First-principles data

ScZrNi2 in P4/mmm
functional: MACE-MPA-0 (machine-learned potential)
volume: 16.5 Å³ per atom

Nb3Ru4Sn in Pmma
functional: r²SCAN
volume: 15.9 Å³ per atom

La2RhIr in P2_1/m
functional: r²SCAN
volume: 23.7 Å³ per atom

MgHg2Se3 in P6_3mc
functional: OFR2
volume: 28.0 Å³ per atom

Sr2Ca2In2N in I4_1/amd
functional: r²SCAN
volume: 27.4 Å³ per atom

SmPaGe2O8 in I-4m2
functional: r²SCAN
volume: 13.5 Å³ per atom

C7H10Cl2F6N3O4P3 in P2_1
functional: r2SCAN+rVV10
volume: 11.0 Å³ per atom

LaCuSnS3 in P2_1/m, (001)-plane biaxial strain: -2%
functional: PBEsol
volume: 22.3 Å³ per atom

AlB2-type TiB2
functional: SevenNet-0 (machine-learned potential)
volume: 8.6 Å³ per atom
expt.: volume = 8.59 Å³/atom (diffraction)

VNiCuZn in P4mm
functional: r²SCAN
volume: 12.1 Å³ per atom

Co2Pd2Cu3 in Imm2
functional: MACE-MPA-0 (machine-learned potential)
volume: 12.8 Å³ per atom

Ba2NiCuIn6 in R-3m
functional: r²SCAN
volume: 26.9 Å³ per atom